Q: What does r²SCAN+rVV10 give for BaRhIrSb2 [I-4m2, No. 119]?
A: The interband ε2 (3 eV) is 11 and the interband ε2 (5 eV) is 6.7.

Task: estimate the DFT (LDA) result for CsCl-type potassium hydride (-2.4% isotropic strain within the (001) plane).
Answer: volume 16.2 Å³ per atom
Experimentally, unstrained KH (Fm-3m) has a volume of 23.15 Å³/atom (diffraction).

Q: What does B3LYP give for DGG [Ia-3d, No. 230]?
A: The static dielectric constant is 13.4.
Experiment gives it a static permittivity of 12.36 (two-terminal capacitance at 1 MHz).

Task: estimate the r²SCAN+D3(BJ) result for Ga2AlBP3Sb [P3m1, No. 156].
Answer: density of states within about 0.2 eV of the Fermi level 0.131 states/eV per atom

Task: estimate the HSE06+SOC result for electrons in Ba8ZrTi7O24 [I4mm].
Answer: Seebeck coefficient at 600 K (doping 1e+18 per cm³) -585 μV/K, Seebeck coefficient at 600 K (doping 1e+19 per cm³) -386 μV/K, Seebeck coefficient at 600 K (doping 1e+20 per cm³) -190 μV/K and Seebeck coefficient at 600 K (doping 1e+21 per cm³) -51 μV/K

Q: What does DFT-r2SCAN give for Y2Ni4GaSi3 [P-4m2, No. 115]?
A: The states at the Fermi level per eV per atom of its element (Y 4d) is 0.65, the states at the Fermi level per eV per atom of its element (Ni 3d) is 0.57, the states at the Fermi level per eV per atom of its element (Ga 4s) is 0.031, the states at the Fermi level per eV per atom of its element (Ga 4p) is 0.35 and the states at the Fermi level per eV per atom of its element (Si 3p) is 0.36.

Task: estimate the DFT-r2SCAN result for bcc niobium metal.
Answer: density 8.57 g/cm³, energy above competing phases 0 meV/atom, cohesive energy 6.43 eV/atom and states at Fermi level 1.42 per eV per atom
As measured, it has a density of 8.57 g/cm³ (cubic, 298 K) and a cohesive energy of 7.57 eV per atom.

Task: estimate the PBE0 result for the point defect W_{In} in bixbyite indium(III) oxide (remark: at or just beyond a band edge in HSE06).
Answer: transition level above valence band (+3/+2) 3.00 eV and transition level below conduction band (+3/+2) 0.31 eV

Q: What does r²SCAN+D4 give for CaCuBi [F-43m, No. 216]?
A: The density of states within about 0.4 eV of the Fermi level is 0.067 states/eV per atom.

Task: estimate the r²SCAN+rVV10 result for amorphous Hf0.46Al0.44La0.05Si0.05O1.755 (remark: a learned potential made the glass).
Answer: density 6.62 g/cm³

Q: What does HSE06+SOC give for holes in NaCaAlF6 [P321, No. 150] (remark: The holes are so heavy that they may hop rather than move in bands, which the calculation assumes)?
A: The Seebeck coefficient at 300 K (doping 1e+18 per cm³) is 828 μV/K, the Seebeck coefficient at 300 K (doping 1e+19 per cm³) is 630 μV/K, the Seebeck coefficient at 300 K (doping 1e+20 per cm³) is 431 μV/K and the Seebeck coefficient at 300 K (doping 1e+21 per cm³) is 231 μV/K.

Q: What does DFT-r2SCAN give for Sr2Pd4CuAs3 [P-4m2, No. 115]?
A: The plasma frequency is 4.00 eV, the rms Fermi velocity is 4.89 ×10⁵ m/s, the resistivity times mean free path is 15.9 ×10⁻¹⁶ Ω m², the lowest plasma frequency is 3.08 eV, the highest plasma frequency is 4.39 eV and the resistivity times mean free path along best axis is 13.3 ×10⁻¹⁶ Ω m².

Task: estimate the r²SCAN+rVV10 result for Ac2NI2Cl [Ibam, No. 72].
Answer: electrons per atom (filled shells, I 5p) 5.2, band centre from the valence band top (filled shells, I 5p) -1.91 eV, electrons per atom (filled shells, Cl 3p) 5.2 and band centre from the valence band top (filled shells, Cl 3p) -3.76 eV

Q: What does PET-MAD-S 1.6+D3(BJ) (machine-learned potential) give for Zr2PbGeS6Se2 [Cm, No. 8]?
A: The lowest optical phonon at the zone centre (negative if imaginary) is 31.72 cm⁻¹.

Q: What does DFT-r2SCAN give for Hf2MnRh [P4/mmm]?
A: The mean Bader basin volume (Hf) is 13.7 Å³, the mean Bader basin volume (Mn) is 16.6 Å³ and the mean Bader basin volume (Rh) is 21.6 Å³.

Q: What does r²SCAN+rVV10 give for PdSBr2 [P-1]?
A: The electron effective mass is 1.00 electron masses.

Q: What does DFT-r2SCAN give for AgZn5Al6 [Cmmm, No. 65]?
A: The mean Bader basin volume (Ag) is 20.8 Å³, the mean Bader basin volume (Zn) is 16.5 Å³ and the mean Bader basin volume (Al) is 13.9 Å³.

Q: What does r²SCAN+rVV10 give for SrPdPtBi2 [P2_1/m, No. 11]?
A: The quadrupole coupling size (Pd) is 42.1 MHz and the highest NQR line (Pd) is 11.9 MHz.

Q: What does r²SCAN+rVV10 give for LaCuTe2 [P2_1/c, No. 14]?
A: The nearest neighbours (Cu–Te) is 2.54 Å and the nearest neighbours (La–Te) is 3.18 Å.

Task: estimate the DFT-PBEsol result for a (110) slab of MgZnTe2 [I-42d, No. 122] (11.1 Å thin film).
Answer: surface electron affinity 3.43 eV

Q: What does r²SCAN+rVV10 give for Y2CuInTe4 [Cmcm, No. 63]?
A: The electron density of states mass is 1.1 m_e, the effective density of conduction states at 300 K is 2.8e+19 per cm³, the distance to the next conduction band is 0.00 eV, the hole mass is 0.56 m_e, the hole density of states mass is 0.62 m_e and the effective density of valence states at 300 K is 1.2e+19 per cm³.

Task: estimate the HSE06+SOC result for SnSb2Te4 [R-3m, No. 166].
Answer: undoped conductivity over relaxation time (a, 300 K) 0.058 ×10¹⁸ per Ω m s, undoped conductivity over relaxation time (a, 600 K) 0.73 ×10¹⁸ per Ω m s, undoped conductivity over relaxation time (a, 900 K) 2.7 ×10¹⁸ per Ω m s, undoped conductivity over relaxation time (c, 300 K) 0.0096 ×10¹⁸ per Ω m s, undoped conductivity over relaxation time (c, 600 K) 0.20 ×10¹⁸ per Ω m s and undoped conductivity over relaxation time (c, 900 K) 1.0 ×10¹⁸ per Ω m s

Task: estimate the DFT-PBEsol result for HfZr3Cu2 [P4mm] (on the lattice of HfZr3Au2).
Answer: lowest optical phonon at the zone centre (negative if imaginary) 59.84 cm⁻¹

Task: estimate the DFT-r2SCAN result for Y12Ni5Bi [Immm, No. 71].
Answer: magnetisation 0.013 T and spin polarisation at Fermi level 3 %

Task: estimate the rev-vdW-DF2 result for rock-salt ytterbium monosulfide (remark: without LO-TO splitting).
Answer: highest zone-center phonon 230 cm⁻¹
Experimentally, it has a zone-centre TO phonon of 203 cm⁻¹ (77 K, IR).

Q: What does DFT-r2SCAN give for CaCr2As2 [I4/mmm, No. 139]?
A: The mean Bader charge (Ca) is 1.46 e, the mean Bader charge (Cr) is 0.68 e and the mean Bader charge (As) is -1.41 e.

Task: estimate the r²SCAN+rVV10 result for CrTeSe [P3m1, No. 156].
Answer: elastic constant (C11) 86.7 GPa, elastic constant (C12) 30.9 GPa, elastic constant (C13) 30.0 GPa, elastic constant (C33) 34.9 GPa, elastic constant (C44) 13.2 GPa and elastic constant (C14) -6.3 GPa

Task: estimate the DFT-r2SCAN result for Sc2Al3Si2 [C2/m, No. 12].
Answer: volume 16.9 Å³ per atom

Q: What does r²SCAN shifted to the HSE06 gap give for CuInGeS4 [I-4, No. 82]?
A: The refractive index at long wavelengths is 2.50, the electronic permittivity is 6.24, the refractive index at 589 nm is 2.72, the birefringence at long wavelengths is 0.041, the birefringence at 589 nm is 0.054 and the onset of direct absorption at 1 per μm is 2.44 eV.

Task: estimate the DFT-r2SCAN result for Zn3Al2S5Se [R3, No. 146] (-1.5% isotropic strain within the (0001) plane).
Answer: volume 20.8 Å³ per atom

Q: What does r²SCAN+D4 give for Th7Rh3 [P6_3mc, No. 186]?
A: The magnetic moment is 0.00 μB per atom.

Task: estimate the DFT (LDA) result for VNi [P2_1/m, No. 11] (uniaxial strain ∥ [010]: -0.8%).
Answer: density of states within about 0.2 eV of the Fermi level 1.239 states/eV per atom, mean Fermi velocity 2.495 10⁵ m/s, energy relative to the unstrained cell 0.686 meV/atom and uniaxial stress, positive in tension -2.612 GPa